Crystal; Symmetry; Case; Theory; Remark; Result; measured
rhombohedral Ca₂Ag₁₂Al₅; R3̄m; -; r²SCAN; -; "states at the Fermi level per eV per atom of its element (Ca 3d) 0.37; states at the Fermi level per eV per atom of its element (Ag 4d) 0.037; states at the Fermi level per eV per atom of its element (Al 3p) 0.31"; -
AgZnCo2F8; Cmmm; -; r2SCAN+U; -; magnetic moment 0.00 μB/atom; -
LaY3Mg; C2/m; -; r²SCAN; -; "shear modulus 23.1 GPa; Young's modulus 57.4 GPa; Poisson ratio 0.24; density 4.39 g/cm³; hydrostatic bulk modulus 36.6 GPa; universal anisotropy index 1.1"; -
a-Y₀.₆Hf₀.₄O₁.₇–ML MoS₂ interface; -; -; r2SCAN with hybrid band edges; "a learned potential made the glass; this method failed its lab check"; "electron barrier 3.19 eV; hole barrier 0.718 eV"; -
cubic Cs₂RbCmF₆; Fm3̄m; -; r²SCAN; -; formation energy -3.42 eV/atom; -
B2 strontium sulphide; -; -; HSE; -; "calculated least direct gap 2.85 eV; calculated band gap with spin-orbit coupling 2.74 eV"; "SrS (Fm-3m): band gap 4.1 eV; SrS (phase not stated): smallest direct gap 4.83 eV (2 K, at X)"
ilmenite cadmium titanium oxide; -; -; HSE; -; calculated band gap 4.66 eV; CdTiO3 (R-3): band gap 4.03 eV (film, 174.85 nm, UV-Vis transmission)
monoclinic LaMnAlO₄; P2₁/c; -; r2SCAN+U; -; magnetic moment 0.00 μB/atom; -
orthorhombic Ba₃SnBr₂; Immm; -; r2SCAN+rVV10; -; "density 4.71 g/cm³; energy above competing phases 35 meV/atom; cohesive energy 3.82 eV/atom; states at Fermi level 0.14 per eV per atom"; -
Ba2Ag5In4; Fmmm; -; r²SCAN; -; "nearest neighbours (Ag–In) 2.83 Å; nearest neighbours (Ba–In) 3.52 Å"; -
monoclinic Zr₈C₄O₃; C2/m; -; r²SCAN; -; "elastic constant (C44) 121 GPa; elastic constant (C55) 118 GPa; elastic constant (C66) 106 GPa; elastic constant (C15) 6.1 GPa; elastic constant (C25) -0.7 GPa; elastic constant (C35) 3.5 GPa"; -
rhombohedral cadmium carbodiimide; R3̄m; -1.5% [112̄0] uniaxial strain; r²SCAN; without LO-TO splitting; highest zone-center phonon 2046 cm-1; -
monoclinic aluminium selenide; Cc; substitutional bromine impurity at the selenium site (Br_{Se}), crystallographic site 4a located at 0.14, 0.42, 0.36; r2SCAN+rVV10 with HSE06 band edges; -; emission width at 300 K (hole capture at charge -1) 0.51 eV; -
monoclinic RbPdTe; C2/m; -; r2SCAN+rVV10; -; "width of hyperbolic range 1.66 eV; mean interband ε2 from 800 to 2500 nm 2.4"; -
a-Sn₂₇.₆Ga₆.₉O₆₅.₅; -; -; r2SCAN+rVV10; a learned potential made the glass; density 6.39 g/cm³; -
rhombohedral Ga₄Al₃NAs₆; R3m; keeping the Ga₄Al₃NP₆ lattice; r²SCAN; without LO-TO splitting; highest zone-center phonon 646 cm-1; -